UCoGe (Pnma): theory against experiment

### Band gap
| source | value | notes |
|---|---|---|
| DFT (r2SCAN) | 0.00 eV | calculated |
| rVV10 | 0.00 eV | calculated |
| BEEF-vdW | 0.00 eV | calculated |
| PBEsol+SOC | 0.00 eV | calculated |
| DFT (PBEsol) | 0.00 eV | calculated |
| experiment | 0 eV | a metal, no gap |

### Net moment
| source | value | notes |
|---|---|---|
| rVV10 | 0.412 μB/atom | calculated |
| BEEF-vdW | 0.48 μB/atom | calculated |
| DFT (PBEsol) | 0.385 μB/atom | calculated |
| DFT (r2SCAN) | 0.38 μB/atom | calculated |
| PBEsol+SOC | 0.308 μB/atom | calculated |
| experiment | 0.02333 μB | saturation moment per atom, orthorhombic TiNiSi-type, 2 K, magnetization |
| experiment | 0.013 μB | saturation moment per atom, magnetic measurement |
| experiment | 0.01667 μB | saturation moment per atom, orthorhombic TiNiSi-type, single crystal |
| experiment | 0.01967 μB | saturation moment per atom, orthorhombic TiNiSi type, single crystal, 0 K, magnetization versus temperature |